Calculated properties

Crystal, Symmetry, System, Method, Result, experimental value
CaRh2Al2, "P4/nmm, #129", -, r2SCAN, interband contribution to ε_2 at 0.5 eV 85; interband contribution to ε_2 at 0.75 eV 63; interband contribution to ε_2 at 1 eV 36; interband contribution to ε_2 at 1.25 eV 32; interband contribution to ε_2 at 1.5 eV 24; interband contribution to ε_2 at 2 eV 18, -
YCuBN, "P4/nmm, #129", -, r2SCAN, number of 2p electrons per nitrogen atom in filled states 4.1; centroid of the occupied N 2p PDOS (E_F = 0) -4.99 eV, -
C24H26Br2Si2, "P-1, #2", -, r2SCAN+rVV10, ΔH_f 0.00 eV/atom, -
Cu12InSn2, "I4/m, #87", -, PBEsol, density of states N(E) averaged over approximately E_F ± 0.4 eV 0.264 states/eV per atom, -
NbFe2Au8, C2/m, on the lattice of NbFe2Pd8, HSE06, net magnetization 0.60 μB per atom, -
Ga3Sn, Cmcm, -, r2SCAN, free-carrier plasma energy without interband screening 10.05 eV; smallest principal value of unscreened ħω_p 9.31 eV; lowest bulk plasmon energy 13.59 eV; plasmonic quality factor −ε_1/ε_2 at 633 nm 1.7; absorptance averaged over the solar spectrum in the opaque limit 11 %; luminous transmittance of a 10 nm thick film 10 %, -
Cs2GeF2Cl4, "I4/mmm, #139", -, r2SCAN+D3(BJ)-ATM, average high-frequency dielectric constant 2.499; directionally averaged long-wavelength refractive index 1.581; birefringence (n_e − n_o) -0.059, -
In3(PO4)2, "I-43d, #220", -, r2SCAN, longitudinal piezoelectric e constant maximised over direction 1.10 C/m2; maximum longitudinal piezoelectric strain coefficient 28.6 pC/N; max. shear d coefficient 49.5 pC/N; abs(d_h) 0.0 pC/N; largest longitudinal piezoelectric voltage constant 111 mV m/N; maximum piezoelectric coupling k² for the thickness mode 5.1 %, -
La5Al2, "Ibam, #72", -, r2SCAN, elastic stiffness constant C44 14.4 GPa; elastic stiffness constant C55 14.8 GPa; elastic stiffness constant C66 14.7 GPa, -
ZrInAl2, "P4/mmm, #123", -, r2SCAN, cell length a 4.261 angstrom; unit-cell edge length c 4.130 angstrom; ρ_calc 5.759 g/cm³; average nearest-neighbor distance 2.967 angstrom, -
InSb3, "Amm2, #38", -, r2SCAN+rVV10, wavelength of the dip in R(λ) 690 nm; reflectance at the dip 67 %, -
NiFe2AsTe2, "Cmcm, #63", -, r2SCAN, ΔH_f -0.09 eV/atom, -
C21H28N2O6, "P1, #1", -, r2SCAN+rVV10, electron effective mass m_n* (density of states) 12 mₑ; effective density of states at the conduction band edge at 300 K 1.1e+21 cm^-3; energy of the next conduction band above the lowest one 1.05 eV; m_h* 2.2 mₑ; valence-band density-of-states effective mass 5.7 mₑ; effective density of states in the valence band at 300 K 3.4e+20 cm^-3, -
Mo2RhPt5, Amm2, -, r2SCAN, g(E_F) 0.66 per eV per atom, -
Ce4ON3, Cmmm, -, r2SCAN, mean Bader basin volume V_Bader of Ce 18.5 Å^3; mean Bader basin volume V_Bader of O 12.9 Å^3; mean Bader basin volume V_Bader of N 14.5 Å^3, -
Ge3Sb2O9, P63/m, electrons, r2SCAN + SOC, peak thermoelectric power factor per relaxation time at 300 K 10 ×10¹⁰ W/(m K² s); peak thermoelectric power factor per relaxation time at 600 K 21 ×10¹⁰ W/(m K² s); peak thermoelectric power factor per relaxation time at 900 K 28 ×10¹⁰ W/(m K² s), -
Mn, P63/mmc, "(0001) surface, 9.9 Å film", WC, computed E_g 0.00 eV, "bulk Mn (P4132): band gap 0 eV (a metal, no gap)"
Ba2PdAu, "Fm-3m, #225", -, r2SCAN, interband contribution to ε_2 at 3 eV 9.5; interband contribution to ε_2 at 5 eV 7.4, -
CsYSnCl6, "P312, #149", -1.5% (0001) biaxial strain, PBEsol, cell volume per atom 36.5 Å^3/atom, -
AuS, "P21/c, #14", "temperature: 600, bands: hse06, carriers: holes, doping: 19", perturbation theory (r2SCAN), ε_∞ (AMSET input) 15.6, -
Ag3TeSe3Cl, R3m, -, r2SCAN+rVV10, Bader partial charge averaged over Ag sites 0.38 e; Bader partial charge averaged over Te sites 0.78 e; Bader partial charge averaged over Se sites -0.42 e; Bader partial charge averaged over Cl sites -0.65 e, -
Zr4GaC2, "Cmcm, #63", -, r2SCAN, computed E_g 0.00 eV, -
Sc6Ru5Pd, "Immm, #71", -, r2SCAN, Bader partial charge averaged over Sc sites 1.50 e; Bader partial charge averaged over Ru sites -1.52 e; Bader partial charge averaged over Pd sites -1.38 e, -
Pt2Si, I4/mmm, +1% uniaxial strain along [110], r2SCAN, average Poisson strain -0.280 %, -